First-principles data

PBEsol run on AlGaInN3 (space group Cm) finished: lowest zone-center optical phonon frequency (negative if imaginary) = 135.1 1/cm, mean coefficient of linear thermal expansion at T = 300 K = 3.574 ×10⁻⁶ K⁻¹, Grüneisen constant γ at 300 K = 0.774, Cp (300 K) = 106.14 J/(mol K), entropy at 298.15 K = 100.62 J/(mol K)
PET-OMAD-S (machine-learned potential) run on ikunolite (Bi4S3) finished: lowest zone-center optical phonon frequency (negative if imaginary) = 28.28 1/cm, mean coefficient of linear thermal expansion at T = 300 K = 9.118 ×10⁻⁶ K⁻¹, Grüneisen constant γ at 300 K = 0.726, Cp (300 K) = 170.24 J/(mol K), entropy at 298.15 K = 316.19 J/(mol K)
r2SCAN run on Al4PAs2Sb (space group I-4) finished: lowest zone-center optical phonon frequency (negative if imaginary) = 101.3 1/cm, mean coefficient of linear thermal expansion at T = 300 K = 4.051 ×10⁻⁶ K⁻¹, Grüneisen constant γ at 300 K = 0.583, Cp (300 K) = 175.04 J/(mol K), entropy at 298.15 K = 210.16 J/(mol K)
PBEsol run on PdCu (space group P-6m2) finished: lowest zone-center optical phonon frequency (negative if imaginary) = 107.1 1/cm, mean coefficient of linear thermal expansion at T = 300 K = 12.05 ×10⁻⁶ K⁻¹, linear thermal expansivity normal to the c-axis at 300 K = 12.93 ×10⁻⁶ K⁻¹, linear thermal expansion coefficient parallel to the c axis at 300 K = 10.30 ×10⁻⁶ K⁻¹, Grüneisen constant γ at 300 K = 2.200, Cp (300 K) = 49.22 J/(mol K)
PBEsol run on digallium pentatelluride (Ga2Te5) (space group I4/m) finished: lowest zone-center optical phonon frequency (negative if imaginary) = 61.18 1/cm, mean coefficient of linear thermal expansion at T = 300 K = 12.68 ×10⁻⁶ K⁻¹, linear thermal expansivity normal to the c-axis at 300 K = 12.71 ×10⁻⁶ K⁻¹, linear thermal expansion coefficient parallel to the c axis at 300 K = 12.61 ×10⁻⁶ K⁻¹, Grüneisen constant γ at 300 K = 0.639, Cp (300 K) = 170.66 J/(mol K)
PBEsol run on nickel monoaluminide (NiAl) (space group Pmmn) finished: lowest zone-center optical phonon frequency (negative if imaginary) = 69.53 1/cm, mean coefficient of linear thermal expansion at T = 300 K = 11.21 ×10⁻⁶ K⁻¹, Grüneisen constant γ at 300 K = 1.781, Cp (300 K) = 45.70 J/(mol K), entropy at 298.15 K = 51.22 J/(mol K); vs experiment: NiAl (Pm-3m): linear thermal expansion coefficient = 14.8 10⁻⁶/K (mean up to 800 C), heat capacity = 45.9 J/(mol K) (300 K); NiAl (cubic, Pm-3m): standard entropy = 54.1 J/(mol K) (298 K)
r2SCAN run on CaSr2Te3 (space group P-3m1) finished: lowest zone-center optical phonon frequency (negative if imaginary) = 65.36 1/cm, mean coefficient of linear thermal expansion at T = 300 K = 14.89 ×10⁻⁶ K⁻¹, linear thermal expansivity normal to the c-axis at 300 K = 15.02 ×10⁻⁶ K⁻¹, linear thermal expansion coefficient parallel to the c axis at 300 K = 14.63 ×10⁻⁶ K⁻¹, Grüneisen constant γ at 300 K = 1.450, Cp (300 K) = 149.04 J/(mol K)
r2SCAN run on Al2RhRu (space group P4/mmm) finished: lowest zone-center optical phonon frequency (negative if imaginary) = 159.3 1/cm, mean coefficient of linear thermal expansion at T = 300 K = 7.560 ×10⁻⁶ K⁻¹, linear thermal expansivity normal to the c-axis at 300 K = 7.294 ×10⁻⁶ K⁻¹, linear thermal expansion coefficient parallel to the c axis at 300 K = 8.093 ×10⁻⁶ K⁻¹, Grüneisen constant γ at 300 K = 1.787, Cp (300 K) = 90.04 J/(mol K)
PBEsol run on TaZrBa2O6 (space group Fm-3m) finished: lowest zone-center optical phonon frequency (negative if imaginary) = 105.1 1/cm, mean coefficient of linear thermal expansion at T = 300 K = 6.344 ×10⁻⁶ K⁻¹, Grüneisen constant γ at 300 K = 1.385, Cp (300 K) = 208.8 J/(mol K), entropy at 298.15 K = 240.4 J/(mol K)
PET-OMAD-S (machine-learned potential) run on Sc6Mg2C (space group Fm-3m) finished: lowest zone-center optical phonon frequency (negative if imaginary) = 78.55 1/cm, mean coefficient of linear thermal expansion at T = 300 K = 10.45 ×10⁻⁶ K⁻¹, Grüneisen constant γ at 300 K = 0.989, Cp (300 K) = 205.02 J/(mol K), entropy at 298.15 K = 252.63 J/(mol K)
r2SCAN run on Al2ZrSi (space group I4/mmm) finished: lowest zone-center optical phonon frequency (negative if imaginary) = 102.7 1/cm, mean coefficient of linear thermal expansion at T = 300 K = 11.04 ×10⁻⁶ K⁻¹, linear thermal expansivity normal to the c-axis at 300 K = 8.102 ×10⁻⁶ K⁻¹, linear thermal expansion coefficient parallel to the c axis at 300 K = 16.93 ×10⁻⁶ K⁻¹, Grüneisen constant γ at 300 K = 1.723, Cp (300 K) = 91.64 J/(mol K)
PBEsol run on AgAu (space group P-6m2) finished: lowest zone-center optical phonon frequency (negative if imaginary) = 61.27 1/cm, mean coefficient of linear thermal expansion at T = 300 K = 15.48 ×10⁻⁶ K⁻¹, linear thermal expansivity normal to the c-axis at 300 K = 15.65 ×10⁻⁶ K⁻¹, linear thermal expansion coefficient parallel to the c axis at 300 K = 15.12 ×10⁻⁶ K⁻¹, Grüneisen constant γ at 300 K = 2.771, Cp (300 K) = 51.08 J/(mol K); vs experiment: Au0.5Ag0.5 (alloy, Fm-3m): linear thermal expansion coefficient = 16.4 10⁻⁶/K (273 to 373 K, weighing in water at several temperatures)
r2SCAN run on Sc2S3 (space group Immm) finished: lowest zone-center optical phonon frequency (negative if imaginary) = 129.2 1/cm, mean coefficient of linear thermal expansion at T = 300 K = 9.247 ×10⁻⁶ K⁻¹, Grüneisen constant γ at 300 K = 0.990, Cp (300 K) = 112.85 J/(mol K), entropy at 298.15 K = 131.45 J/(mol K); vs experiment: Sc2S3 (Fddd): standard entropy = 29.5 cal/(mol K) (298 K)
PBEsol run on Cu3TaS2Te2 (space group Cmm2) finished: lowest zone-center optical phonon frequency (negative if imaginary) = 66.39 1/cm, mean coefficient of linear thermal expansion at T = 300 K = 11.93 ×10⁻⁶ K⁻¹, Grüneisen constant γ at 300 K = 0.857, Cp (300 K) = 187.92 J/(mol K), entropy at 298.15 K = 280.56 J/(mol K)
r2SCAN run on CaF2 (space group Fm-3m), started as fluorite finished: lowest zone-center optical phonon frequency (negative if imaginary) = 272.8 1/cm, mean coefficient of linear thermal expansion at T = 300 K = 16.48 ×10⁻⁶ K⁻¹, Grüneisen constant γ at 300 K = 1.689, Cp (300 K) = 66.63 J/(mol K), entropy at 298.15 K = 66.57 J/(mol K); vs experiment: linear thermal expansion coefficient = 20 10⁻⁶/K (polycrystal, hot-pressed), Grüneisen parameter = 1.7 (derived from expansion, compressibility and heat capacity), heat capacity = 67.03 J/(mol K) (fluorite, 298 K), standard entropy = 68.9 J/(mol K) (fluorite, 298.15 K)
PBEsol run on InGa3Al2As6 (space group Pmm2) finished: lowest zone-center optical phonon frequency (negative if imaginary) = 46.83 1/cm, mean coefficient of linear thermal expansion at T = 300 K = 4.825 ×10⁻⁶ K⁻¹, Grüneisen constant γ at 300 K = 0.606, Cp (300 K) = 276.2 J/(mol K), entropy at 298.15 K = 392.6 J/(mol K)
PET-OMAD-S (machine-learned potential) run on magnesium germanide (Mg2Ge) (space group Pnma) finished: lowest zone-center optical phonon frequency (negative if imaginary) = 52.40 1/cm, mean coefficient of linear thermal expansion at T = 300 K = 22.76 ×10⁻⁶ K⁻¹, Grüneisen constant γ at 300 K = 1.773, Cp (300 K) = 72.60 J/(mol K), entropy at 298.15 K = 96.93 J/(mol K); vs experiment: Mg2Ge (Fm-3m): linear thermal expansion coefficient = 15 10⁻⁶/K (300 K), Grüneisen parameter = 1.38 (high-temperature value, thermal expansion), heat capacity = 69.62 J/(mol K) (300 K), standard entropy = 86.7 J/(mol K) (298 K)
PBEsol run on CaBaSi (space group Pnma) finished: lowest zone-center optical phonon frequency (negative if imaginary) = 50.25 1/cm, mean coefficient of linear thermal expansion at T = 300 K = 14.82 ×10⁻⁶ K⁻¹, Grüneisen constant γ at 300 K = 1.196, Cp (300 K) = 72.90 J/(mol K), entropy at 298.15 K = 118.05 J/(mol K)
PBEsol run on Ba2TiTaO6 (space group P4/mmm) finished: lowest zone-center optical phonon frequency (negative if imaginary) = 98.62 1/cm, mean coefficient of linear thermal expansion at T = 300 K = 7.668 ×10⁻⁶ K⁻¹, Grüneisen constant γ at 300 K = 1.618, Cp (300 K) = 207.2 J/(mol K), entropy at 298.15 K = 222.5 J/(mol K)
PBEsol run on WTa (space group Cmmm) finished: lowest zone-center optical phonon frequency (negative if imaginary) = 141.4 1/cm, mean coefficient of linear thermal expansion at T = 300 K = 5.375 ×10⁻⁶ K⁻¹, Grüneisen constant γ at 300 K = 1.735, Cp (300 K) = 49.08 J/(mol K), entropy at 298.15 K = 69.90 J/(mol K)
PET-OMAD-S (machine-learned potential) run on lanthanum niobate (LaNbO4) (space group P2/c) finished: lowest zone-center optical phonon frequency (negative if imaginary) = 98.47 1/cm, mean coefficient of linear thermal expansion at T = 300 K = 8.629 ×10⁻⁶ K⁻¹, Grüneisen constant γ at 300 K = 1.147, Cp (300 K) = 121.20 J/(mol K), entropy at 298.15 K = 132.18 J/(mol K); vs experiment: LaNbO4 (C2/c): linear thermal expansion coefficient = 16 10⁻⁶/K (polycrystal, 100% dense, 323 to 773 K, dilatometry)
PBEsol run on SrBaAgBi (space group F-43m) finished: lowest zone-center optical phonon frequency (negative if imaginary) = 52.61 1/cm, mean coefficient of linear thermal expansion at T = 300 K = 18.24 ×10⁻⁶ K⁻¹, Grüneisen constant γ at 300 K = 1.479, Cp (300 K) = 101.08 J/(mol K), entropy at 298.15 K = 215.08 J/(mol K)
r2SCAN run on TaNiCuAl (space group F-43m) finished: lowest zone-center optical phonon frequency (negative if imaginary) = 147.5 1/cm, mean coefficient of linear thermal expansion at T = 300 K = 9.230 ×10⁻⁶ K⁻¹, Grüneisen constant γ at 300 K = 1.841, Cp (300 K) = 95.60 J/(mol K), entropy at 298.15 K = 133.88 J/(mol K)
r2SCAN run on MgPd2Pt (space group P4/mmm) finished: lowest zone-center optical phonon frequency (negative if imaginary) = 123.7 1/cm, mean coefficient of linear thermal expansion at T = 300 K = 11.67 ×10⁻⁶ K⁻¹, Grüneisen constant γ at 300 K = 2.163, Cp (300 K) = 99.08 J/(mol K), entropy at 298.15 K = 143.04 J/(mol K)
PBEsol run on Ba2Sb (space group Fm-3m) finished: lowest zone-center optical phonon frequency (negative if imaginary) = 77.94 1/cm, mean coefficient of linear thermal expansion at T = 300 K = 12.26 ×10⁻⁶ K⁻¹, Grüneisen constant γ at 300 K = 1.047, Cp (300 K) = 76.71 J/(mol K), entropy at 298.15 K = 162.03 J/(mol K)
PET-OMAD-S (machine-learned potential) run on beryllium nitride (Be3N2) (space group P63/mmc) finished: lowest zone-center optical phonon frequency (negative if imaginary) = 236.6 1/cm, mean coefficient of linear thermal expansion at T = 300 K = 4.043 ×10⁻⁶ K⁻¹, linear thermal expansivity normal to the c-axis at 300 K = 7.666 ×10⁻⁶ K⁻¹, linear thermal expansion coefficient parallel to the c axis at 300 K = -3.205 ×10⁻⁶ K⁻¹, Grüneisen constant γ at 300 K = 0.809, Cp (300 K) = 67.25 J/(mol K); vs experiment: Be3N2 (Ia-3): linear thermal expansion coefficient = 2.5 10⁻⁶/K, heat capacity = 64.8 J/(mol K) (298 K)
PBEsol run on Al5AsSb4 (space group I-4m2) finished: lowest zone-center optical phonon frequency (negative if imaginary) = 51.10 1/cm, mean coefficient of linear thermal expansion at T = 300 K = 2.926 ×10⁻⁶ K⁻¹, Grüneisen constant γ at 300 K = 0.369, Cp (300 K) = 226.8 J/(mol K), entropy at 298.15 K = 331.0 J/(mol K)
PET-OMAD-S (machine-learned potential) run on Hf4CN3 (space group Pmmm) finished: lowest zone-center optical phonon frequency (negative if imaginary) = 114.7 1/cm, mean coefficient of linear thermal expansion at T = 300 K = 6.170 ×10⁻⁶ K⁻¹, Grüneisen constant γ at 300 K = 1.721, Cp (300 K) = 156.16 J/(mol K), entropy at 298.15 K = 171.20 J/(mol K)
PBEsol run on LiAg2Ge (space group Fm-3m) finished: lowest zone-center optical phonon frequency (negative if imaginary) = 96.14 1/cm, mean coefficient of linear thermal expansion at T = 300 K = 23.29 ×10⁻⁶ K⁻¹, Grüneisen constant γ at 300 K = 2.248, Cp (300 K) = 98.68 J/(mol K), entropy at 298.15 K = 156.92 J/(mol K)
PBEsol run on scheelite-type bismuth arsenate (BiAsO4) finished: lowest zone-center optical phonon frequency (negative if imaginary) = 81.28 1/cm, mean coefficient of linear thermal expansion at T = 300 K = 9.062 ×10⁻⁶ K⁻¹, Grüneisen constant γ at 300 K = 1.491, Cp (300 K) = 116.64 J/(mol K), entropy at 298.15 K = 132.30 J/(mol K); vs experiment: BiAsO4 (phase not stated): heat capacity = 121.12 J/(mol K) (298.15 K), standard entropy = 168.07 J/(mol K) (298.15 K)
PET-OMAD-S (machine-learned potential) run on Pt2Au (space group P-3m1) finished: lowest zone-center optical phonon frequency (negative if imaginary) = 60.39 1/cm, mean coefficient of linear thermal expansion at T = 300 K = 9.627 ×10⁻⁶ K⁻¹, linear thermal expansivity normal to the c-axis at 300 K = 7.840 ×10⁻⁶ K⁻¹, linear thermal expansion coefficient parallel to the c axis at 300 K = 13.20 ×10⁻⁶ K⁻¹, Grüneisen constant γ at 300 K = 2.561, Cp (300 K) = 74.46 J/(mol K)
r2SCAN run on SnSi5 (space group Cmc21) finished: lowest zone-center optical phonon frequency (negative if imaginary) = 44.67 1/cm, mean coefficient of linear thermal expansion at T = 300 K = 2.430 ×10⁻⁶ K⁻¹, Grüneisen constant γ at 300 K = 0.361, Cp (300 K) = 125.28 J/(mol K), entropy at 298.15 K = 142.80 J/(mol K)